Simulation summary

LDA+U run on C14H8Fe2N6O4S4 (space group P-1), at 4 GPa finished: largest spin moment on one atom = 3.016 μB
DFT-HSE06 run on ScVTa2O8 (space group No. 3), (001) plane strained biaxially by +1.5% finished: largest spin moment on one atom = 1.857 μB
DFT-PBEsol run on Ce2CuAgO2S2 (space group No. 11) finished: largest spin moment on one atom = 0.719 μB
optPBE-vdW run on monoclinic Ba2CuSi2O7 finished: largest spin moment on one atom = 0.614 μB
DFT-r2SCAN run on C2CuN2S2 (space group P21/c) finished: largest spin moment on one atom = 0.516 μB [observed: C2CuN2S2 (triclinic chain structure, P-1): ordered moment = 0.3 μB (for Cu, 1.4 K, powder neutron diffraction)]
AM05 run on MgVO3 (space group No. 63) finished: largest spin moment on one atom = 0.998 μB
DFT-HSE06 run on beta1-potassium hexafluorouranate(IV) finished: largest spin moment on one atom = 1.966 μB
DFT-HSE06 run on nickel metaborate (NiB2O4) (space group No. 15), FM configuration finished: largest spin moment on one atom = 1.736 μB